crystal & symmetry & system & functional & remark & result & expt. \\
\hline
alpha-OsP4 & P21/c & - & r2SCAN & - & electronic permittivity 15.1; ionic permittivity 4.55; refractive index 3.88; birefringence 0.171; reflectance below the gap 0.348; electronic polarisability 15.3 Å³ per formula unit & - \\
calcium magnesium silicide (CaMgSi) & Pnma & Li on the Ca site (Li$_{Ca}$) & r2SCAN with HSE06 band edges & - & transition level above valence band (0/-1) 0.01 eV; transition level below conduction band (0/-1) 0.29 eV & - \\
CaBe$_{2}$(NH$_{3}$)$_{2}$F$_{6}$ & P-3 & - & r2SCAN+rVV10 & - & calculated band gap 7.44 eV & - \\
C$_{4}$H$_{2}$ON$_{3}$ClF$_{6}$ & P-1 & - & r2SCAN+D4 & - & magnetic moment 0.00 μB/atom & - \\
Sc4TiCu5 & P4/mmm & - & r2SCAN & - & mean Bader basin volume (Sc) 11.5 Å³; mean Bader basin volume (Ti) 11.8 Å³; mean Bader basin volume (Cu) 21.2 Å³ & - \\
HgNpSnCl$_{6}$ & P312 & - & HSE06 & - & calculated least direct gap 1.52 eV & - \\
TiSn$_{3}$O$_{8}$ & Immm & - & r2SCAN & - & shear modulus 101 GPa; Young's modulus 263 GPa; Poisson ratio 0.30; density 6.30 g/cm³; hydrostatic bulk modulus 210 GPa; universal anisotropy index 1.7 & - \\
Zr$_{4}$CB$_{3}$ & P2/m & - & PBEsol & - & volume 13.9 Å³/atom & - \\
La$_{2}$PuTaN$_{5}$ & Cmc2$_{1}$ & - & r2SCAN & - & electrons per atom (filled shells, Pu 5f) 5.0; band centre from the valence band top (filled shells, Pu 5f) -1.14 eV; electrons per atom (filled shells, Ta 5d) 2.7; band centre from the valence band top (filled shells, Ta 5d) -4.17 eV; electrons per atom (filled shells, N 2p) 3.9; band centre from the valence band top (filled shells, N 2p) -2.96 eV & - \\
Y$_{6}$As$_{2}$P$_{3}$Se & C2/m & - & r2SCAN & - & field gradient Vzz (As) 0.43 ×10²¹ V/m²; field gradient's asymmetry (As) 0.93; quadrupole coupling size (As) 3.25 MHz; highest NQR line (As) 1.84 MHz; field gradient Vzz (Se) -1.40 ×10²¹ V/m²; field gradient's asymmetry (Se) 0.00 & - \\
Ta$_{5}$Mn$_{24}$ & I-43m & - & r2SCAN & - & formation energy 0.01 eV/atom & - \\
RbLa$_{2}$C$_{6}$O$_{6}$N$_{6}$Cl & P6$_{3}$/m & - & HSE06 & - & calculated band gap 5.95 eV & - \\
strontium carbide (SrC$_{2}$) & Immm & - & r2SCAN shifted to the HSE06 gap & - & refractive index at 589 nm (along a) 1.80; refractive index at 589 nm (along b) 2.12; refractive index at 589 nm (along c) 1.81 & - \\
CuRhF6 & R-3 & Cu 2p core level, reference: copper, in space group 225 & r2SCAN & Divalent Cu's line probably comes out about 1.5 eV too low, so even the shift's sign may be wrong; Its screening part is beyond any in our tests, so the electrons may have settled in a wrong state & initial state part of the shift 0.98 eV; screening part of the shift -3.02 eV & - \\
CsCl-type cesium iodide & - & - & B3LYP & - & isotropic shear modulus 4.27 GPa; isotropic Young's modulus 11.0 GPa; isotropic Poisson's ratio 0.289; elastic constant C11 20.0 GPa; elastic constant C12 3.1 GPa; elastic constant C13 3.1 GPa & shear modulus 7.3 GPa (CsCl type), Young's modulus 18 GPa, Poisson's ratio 0.26 (CsCl type), C11 24.46 GPa (CsCl type, single crystal, 298 K), C12 6.7 GPa (single crystal, 298 K, adiabatic) \\
CuAg$_{2}$C$_{3}$N$_{3}$Se$_{2}$S & Cm & - & r2SCAN+D4 & - & mean electronic relative permittivity 3.815; long-wavelength refractive index (mean over directions) 1.953 & - \\